Calculated properties

CdGaWO5 (C2/c) by HSE06 => magnitude of the largest W magnetic moment within atomic spheres 0.43 μB
SrLaFeTiO6 (F-43m) by HSE06 => magnitude of the largest Fe magnetic moment within atomic spheres 4.01 μB
titanium(III) oxychloride (Pmmn) by HSE06 => magnitude of the largest Ti magnetic moment within atomic spheres 0.68 μB
RbHgCrF6 (P312) by HSE06 => magnitude of the largest Cr magnetic moment within atomic spheres 2.44 μB
LiMnGeO4 (Imma) by HSE06 => magnitude of the largest Mn magnetic moment within atomic spheres 3.35 μB
CrReO4 (C2/m) by HSE06 => magnitude of the largest Cr magnetic moment within atomic spheres 2.39 μB, magnitude of the largest Re magnetic moment within atomic spheres 0.48 μB [experimental value: ordered moment 1.91 μB (for Cr, 2 K, neutron powder diffraction), ordered moment 0.3 μB (for Re, 2 K, neutron powder diffraction)]
Tl3MnBr6 (P-1) by HSE06 => magnitude of the largest Mn magnetic moment within atomic spheres 4.47 μB
gadolinium chromate(V) (I4122) by HSE06 => magnitude of the largest Gd magnetic moment within atomic spheres 6.89 μB, magnitude of the largest Cr magnetic moment within atomic spheres 0.79 μB [experimental value: GdCrO4 (I41/amd): ordered moment 6.8 μB (for Gd, 2 K, neutron powder diffraction), ordered moment 1 μB (for Cr, 2 K, neutron powder diffraction)]
CeCoPa2O8 (P2/m) by HSE06 => magnitude of the largest Co magnetic moment within atomic spheres 2.62 μB
TlNiVBr6 (C2) by HSE06 => magnitude of the largest V magnetic moment within atomic spheres 1.84 μB, magnitude of the largest Ni magnetic moment within atomic spheres 1.64 μB
AcMn3Ga4O12 (Im-3) by HSE06 => magnitude of the largest Mn magnetic moment within atomic spheres 3.37 μB
CoIn2GeO6 (R3) by HSE06 => magnitude of the largest Co magnetic moment within atomic spheres 2.60 μB
Fe2OsCl8 (P1) by HSE06 => magnitude of the largest Fe magnetic moment within atomic spheres 3.55 μB, magnitude of the largest Os magnetic moment within atomic spheres 1.22 μB, magnitude of the largest Cl magnetic moment within atomic spheres 0.11 μB
TlSrTiCl6 (Cc) by HSE06 => magnitude of the largest Ti magnetic moment within atomic spheres 0.82 μB
BaGeMoO5 (C2/c) by HSE06 => magnitude of the largest Mo magnetic moment within atomic spheres 1.04 μB
V7(PO4)6 (P-1) by HSE06 => magnitude of the largest V magnetic moment within atomic spheres 2.27 μB